First-principles data

Within r2SCAN+U, FeGeSbO6 in P42nm is found to have an electron DOS effective mass of 9.3 m₀, a N_c at 300 K of 7.1e+20 per cm³, a splitting between the lowest CB and the next like-spin CB of 0.03 eV, a hole effective mass of 1.7 m₀, a m*_DOS,h of 1.6 m₀ and a N_v at 300 K of 5e+19 per cm³.

R-3m YOF(0001) on C2221 Y3TaO7(110) was studied in r2SCAN+rVV10, where its work per unit area to separate the interface into two free surfaces equals 1.61 J/m^2, its shortest interfacial contact distance equals 2.20 Å and its potential step due to the interface dipole equals 0.603 eV.

Within r2SCAN+rVV10, a neutral Te-site vacancy in rhombohedral CdGaSbTe in R3m is found to have a vacancy-induced change in total magnetic moment of 0.00 μ_B.

Within r2SCAN+U, tetragonal BiMnO4 in I41/amd (remark: has imaginary modes) is found to have a min. phonon freq. (imag. as negative) of -25 1/cm.

CTi2 in P-3m1 was studied in mBEEF, where its mean atomic volume equals 13 Å^3/atom.

Within BLYP, orthorhombic NiPt in Amm2 is found to have a magnetic moment of 0.6 μB per atom. When Ni0.5Pt0.5 (alloy, Fm-3m) is measured, the saturation moment per atom is 0.22 μB (average moment per atom).

Sc4Au3Zn in R-3m was studied in r2SCAN, where its Im ε_inter at ħω = 3 eV equals 8.6 and its Im ε_inter at ħω = 5 eV equals 7.3.

orthorhombic YRh3Si2 in Imma was studied in r2SCAN, where its R at λ = 450 nm equals 43 %, its R at λ = 550 nm equals 54 %, its R at λ = 633 nm equals 53 % and its R at λ = 650 nm equals 53 %.